HSE03+SOC predicts that Tl5F3Br2 (010) [#12] (8.6 Å film) has a theoretical minimum direct band gap of 3.269 eV.

sX-LDA gives an atomically thin sheet of Hf3S2SeTe3 [#157] (1 layer) a theoretical minimum direct band gap of 0.889 eV.

PBE0 gives BeCN2 [#122] (-0.75% biaxial strain in the (001) plane) a theoretical minimum direct band gap of 6.637 eV.

DFT-HSE06 gives a (100) slab of gallium aluminum antimonide Ga3Al2Sb5 [#5] (9.7 Å film) a theoretical minimum direct band gap of 1.114 eV. Measurements on Al0.4Ga0.6Sb (alloy, F-43m) find a band gap of 1.16 eV (300 K, cast ingot, p-type 8.6e17 to 2.8e18 cm-3, optical).

DFT-HSE06 gives Cd4SSe3 [#6] a theoretical minimum direct band gap of 1.621 eV.

HSE06+D3 predicts that beta-gallium(II) sulfide (+3% uniaxial strain along [11-20], other dimensions held) has a theoretical minimum direct band gap of 2.449 eV, an elastic strain energy of 6.820 meV atom⁻¹ and a uniaxial tensile stress (negative in compression) of 3.208 GPa. When unstrained GaS (P63/mmc) is measured, the smallest direct gap is 2.79 eV (powder, diffuse reflectance).

DFT-HSE06 gives BiCuSeO [#129] (-1.5% biaxial strain in the (001) plane) a theoretical minimum direct band gap of 1.643 eV.

revPBE0 gives ScGaAlN3 [Imm2] (-1.5% uniaxial strain along [010]) a theoretical minimum direct band gap of 4.108 eV.

HISS predicts that MgCdSSe (010) [#8] (6.3 Å film) has a theoretical minimum direct band gap of 3.690 eV.

DFT-PBEsol predicts that the calcium ruthenium oxide CaRuO4 [#141] (-3% biaxial strain in the (001) plane, other dimensions held) has a theoretical minimum direct band gap of 0.487 eV.

DFT-HSE06 gives a (110) slab of strontium scandium copper telluride SrScCuTe3 [#63] (8.0 Å film) a theoretical minimum direct band gap of 2.087 eV.

r2SCAN0 gives the scandium indium aluminum nitride Sc2InAlN4 [#65] a theoretical minimum direct band gap of 3.091 eV.

DFT-HSE06 gives the yttrium scandium aluminum nitride Y2Sc2AlN5 [#160] (-2% uniaxial strain along [1-100]) a theoretical minimum direct band gap of 1.937 eV, an elastic strain energy of 4.627 meV atom⁻¹ and a uniaxial tensile stress (negative in compression) of -6.334 GPa.

DFT-PBEsol gives SrSF6 [#12] a theoretical minimum direct band gap of 3.978 eV.

N12-SX gives a sheet of YHSe2 [P21/m] (2 layers) a theoretical minimum direct band gap of 3.129 eV.

r2SCAN+D3(BJ) predicts that Sr2Ca4TeSe5 [#5] has a theoretical minimum direct band gap of 2.889 eV.